Calculations on HoAu2(1 0 0) (space group I4/mmm, no. 139) (3.7 Å film) with r2SCAN meta-GGA yield a spin polarization P close to the Fermi level of -63.62 % and a highest spin magnetic moment among all atomic sites of 3.617 μB.

With r2SCAN meta-GGA, we obtain for Li3PmTb2Se6 (space group C2/m, no. 12) an effective hole mass along the ab-plane normal of 0.34 m_0, a hole mass along the b-axis of 1.9 m_0 and an a-axis hole mass m_h,a of 1.9 m_0.

In experiments on MgZnO2 (alloy, P63mc), the band gap is 4.5 eV (film). Calculations on MgZnO2 (space group P-3m1, no. 164) (+1% uniaxial strain along [0001]) with HSE06 hybrid DFT yield a calculated minimum direct band gap of 3.661 eV.

With DFT (PBEsol), we obtain for Al2TeSSe (space group Cc, no. 9) (remark: doubtful: two programs disagree under PBEsol) a volume per atom of 27.9 A^3/atom.

Calculations on Se4O9 (space group R-3, no. 148) with r2SCAN meta-GGA (remark: doubtful: it includes the strain energy of another functional's geometry) yield a ΔH_f of -0.55 eV per atom.

With HSE06 hybrid DFT, we obtain for TlThF5 (space group P2_1/c, no. 14) a calculated bandgap energy of 5.75 eV.

With r2SCAN meta-GGA, we obtain for LaMg3Ga2 (space group Immm, no. 71) a main component V_zz of the EFG tensor at La of 13.4 ×10²¹ V/m², a η_Q(La) of 0.12, an abs(C_Q) for La of 66.9 MHz and a maximum lanthanum nuclear quadrupole resonance (NQR) frequency of 14.3 MHz.

Calculations on Y3FeCo6Ni2 (space group R-3m, no. 166) with r2SCAN meta-GGA yield a net spin moment of 0.92 Bohr magnetons per atom.

With r2SCAN+rVV10 with HSE06 band edges, we obtain for the V_Te defect in HgBeTe2 (space group I-42d, no. 122) (in the growth that favours it most) a defect formation energy ΔH_D,q (q = +2, E_F = E_V) of 1.03 eV, a defect formation energy ΔH_D,q (q = +1, E_F = E_V) of 1.88 eV, a defect formation energy ΔH_D,q (q = 0, E_F = E_V) of 1.71 eV, a defect formation energy ΔH_D,q (q = -1, E_F = E_V) of 2.86 eV and a defect formation energy ΔH_D,q (q = -2, E_F = E_V) of 3.49 eV.

Calculations on C17H12Br2N4O2S (space group P-1, no. 2) with r2SCAN+rVV10 yield a C 2p orbital occupancy per atom of 2.7, an occupied C 2p band centre relative to the VBM of -4.83 eV, a H 1s orbital occupancy per atom of 0.7, an occupied H 1s band centre relative to the VBM of -5.59 eV, an O 2p orbital occupancy per atom of 4.7 and an occupied O 2p band centre relative to the VBM of -3.59 eV.

With r2SCAN meta-GGA, we obtain for RuPtAl2 (space group Fm-3m, no. 225) a Ru 4d orbital occupancy per atom of 7.7, an occupied Ru 4d band center relative to the Fermi level of -3.07 eV, a Pt 5d orbital occupancy per atom of 9.0, an occupied Pt 5d band center relative to the Fermi level of -5.29 eV, an Al 3p orbital occupancy per atom of 2.1 and an occupied Al 3p band center relative to the Fermi level of -5.34 eV.

With r2SCAN+rVV10, we obtain for R-3m Ba3P2O8(0001) on 4H SiC(11-20) a work of separation W_sep of 0.909 J m⁻² and a minimum distance across the interface d_min of 1.78 Å.

Calculations on Ag2O3 (space group Fdd2) with r2SCAN + spin-orbit coupling (remark: The undoped crystal's own electrons and holes change the coefficient by 10 μV/K or more up to 10¹⁹ per cm³ at 600 K and up to 10²⁰ at 900 K, and the second set's often at heavier doping and lower temperature too. Those values, of which some even have their sign reversed, hang on the gap, and on giving electrons and holes the same relaxation time. r2SCAN usually makes a gap too narrow. HSE06 gives these bands a gap of 1.71 eV) yield a 600 K intrinsic carrier concentration of 7.2e+17 cm^-3 and a 900 K intrinsic carrier concentration of 1.4e+19 cm^-3.

With r2SCAN+rVV10, we obtain for a vertical ZrSe3/MoSi2N4 heterostructure of monolayers an interface binding energy of 18.2 meV Å⁻², an interlayer spacing of 3.41 Å and an interfacial dipole shift of 0.0853 eV.

With r2SCAN+rVV10, we obtain for Sr3Th2HfP6 (space group C2/m, no. 12) an a-axis hole mass m_h,a of 0.40 m_0, a hole mass along the b-axis of 0.40 m_0 and an effective hole mass along the ab-plane normal of 0.76 m_0.

With r2SCAN meta-GGA, we obtain for CaPt2O4 (space group P4_2/mmc, no. 131) a Ca-3d N(E_F) per eV per Ca atom of 0.055, a Pt-5d N(E_F) per eV per Pt atom of 1.03 and an O-2p N(E_F) per eV per O atom of 0.55.

Calculations on Ti2FeSi2 (space group C2/m, no. 12) with r2SCAN meta-GGA yield a largest site-resolved magnetic moment of 1.06 μB, a magnetisation μ_0M of 0.00 T, a magnitude of the spin polarisation P at the Fermi energy of 0.00 % and an energy gain of the FM state over the most stable alternative spin configuration of -19 meV per magnetic atom.

With r2SCAN+rVV10 with HSE06 band edges, we obtain for the V_Se defect in La4N2Se3 (space group C2/c, no. 15) (site 4e at 0 0.4 0.25, in the growth that favours it most) (remark: further charges may be stable) a defect formation energy ΔH_D,q (q = +2, E_F = E_V) of -3.33 eV and a defect formation energy ΔH_D,q (q = +1, E_F = E_V) of -1.72 eV.

Calculations on Ta3W (space group Cmmm, no. 65) with r2SCAN meta-GGA yield a reflectance at 450 nm of 48 %, a reflectance at 550 nm of 48 %, a reflectance at 633 nm of 49 % and a reflectance at 650 nm of 50 %.

Calculations on Sc3Ag2Al (space group P-3m1, no. 164) with PET-OMAD-S (machine-learned potential) yield a frequency of the lowest Γ-point optical mode (negative values denote imaginary frequencies) of 63.69 cm⁻¹.

Calculations on the Zn_Pt⁰ defect in Pt2PdZn4 (space group I4/mmm, no. 139) (28-atom cell) with HSE12 yield a D(E) averaged from about 0.4 eV below to about 0.4 eV above E_F of 0.215 states/eV per atom.

With r2SCAN meta-GGA, we obtain for AcNiSi3 (space group I4mm, no. 107) a DOS(E_F) (with SOC) of 0.22 per eV per atom.

Calculations on Ho2Fe6BC3 (space group P-6m2, no. 187) with PBEsol+DMFT (remark: 4f levels left out) yield a calculated bandgap energy of 0.00 eV.

Calculations on LiBaBiCl6 (space group P312) with r2SCAN+rVV10 yield a ΔH_f of -1.99 eV per atom.